Computed values

BaLaTi2O6 (P4/mmm), at 20 GPa
functional: v2-sregTM
theoretical band gap: 0.00 eV

SrAg₃F₁₂ (R3̄c)
functional: HSE06
theoretical band gap: 0.00 eV

LiNbO₃ (Pbcm)
functional: HSE06
theoretical band gap: 4.31 eV
lab value: LiNbO3 (R3c): band gap = 4.0 eV (approximate value)

β-AgI (P6₃mc)
functional: HSE06
theoretical band gap: 2.52 eV
lab value: band gap = 2.8 eV

Pb₃MgS₄ (P4/mmm)
functional: optB86b-vdW
theoretical band gap: 0.41 eV

RbInBiH (P3m1), on the lattice of CsInBiH
functional: HSE06
theoretical band gap: 0.34 eV

CI₄ (Fdd2)
functional: HSE06+D3
theoretical band gap: 2.37 eV

SrNb₁₀SiO₁₉ (P6₃)
functional: HSE06
theoretical band gap: 1.18 eV